Calculated properties

According to HSE06, Ga7AlN8 (R3m) has a theoretical E_g (direct) of 3.186 eV.
At the DD-RSH-CAM level, BSeS (P-1, #2) shows a theoretical E_g (direct) of 3.615 eV.
At the HISS level, ordered Cd0.75Zn0.25Se0.75Te0.25 (Pm, #6) shows a theoretical E_g (direct) of 1.953 eV.
At the PBEsol level, ordered Mg0.75Zn0.25Se0.5Te0.5 (Amm2, #38) shows a theoretical E_g (direct) of 1.342 eV.
According to PBE0, Li2O (lithia) (P42/mnm, #136) (-2.4% biaxial strain in the (110) plane) has a theoretical E_g (direct) of 5.815 eV.
According to rVV10, CIn4Cl6O (R3m, #160) has a theoretical E_g (direct) of 1.655 eV.
According to revPBE0+SOC, wolframite-type ScTaO4 (P2/c) (-1% uniaxial strain along [100]) has a theoretical E_g (direct) of 6.620 eV.
According to r²SCAN+rVV10, C2H12B2N2 (P21/c, #14) (at 6 GPa) has a theoretical E_g (direct) of 6.936 eV.
According to evGW0@r²SCAN, GaAl3N4 (P-43m) (+0.75% biaxial strain in the (001) plane) has a theoretical E_g (direct) of 4.988 eV. When Al0.75Ga0.25N (alloy, wurtzite, P63mc) is measured, the band gap is 5.25 eV (film, 300 K, deep-UV photoluminescence).
At the optB88-vdW level, ordered Mg0.5Cd0.5S0.25Te0.75 (Cm, #8) (at 0.5 GPa) shows a theoretical E_g (direct) of 1.178 eV.
At the HISS+SOC level, the (10-10) surface of Pb5CdS6 (P-3m1) (10.7 Å film) shows a theoretical E_g (direct) of 1.319 eV.
At the HSE06+D3 level, ordered Ga0.875Al0.125Se0.625S0.375 (P3m1, #156) (+2.25% biaxial strain in the (0001) plane, other dimensions held) shows a theoretical E_g (direct) of 1.800 eV, an E_strained − E_unstrained of 9.464 meV atom⁻¹ and a mean in-plane stress σ_∥ (positive = tensile) of 2.600 GPa.